Computed values

When BaMg2Ga2N4 [P4/m] is calculated with an estimate of Ce³⁺'s light (r²SCAN+U ΔSCF and a learned potential's force constants, scaled to measurement), the estimated Ce³⁺ 5d→4f emission energy is 2.17 eV.
We ran an estimate of Ce³⁺'s light (r²SCAN+U ΔSCF and a learned potential's force constants, scaled to measurement) on triclinic AlMg2Sr2LiN4 [No. 1] and found that its estimated Ce³⁺ 5d→4f emission energy is 1.38 eV.
We ran an estimate of Ce³⁺'s light (PBEsol ΔSCF and a learned potential's force constants, scaled to measurement) on trigonal YLi3B2N4 [No. 164] and found that its estimated Ce³⁺ 5d→4f emission energy is 2.31 eV.
When Gd2MgBe2Si2O10 [P21/c] is calculated with an estimate of Ce³⁺'s light (r²SCAN+U ΔSCF and a learned potential's force constants, scaled to measurement), the estimated Ce³⁺ 5d→4f emission energy is 3.16 eV.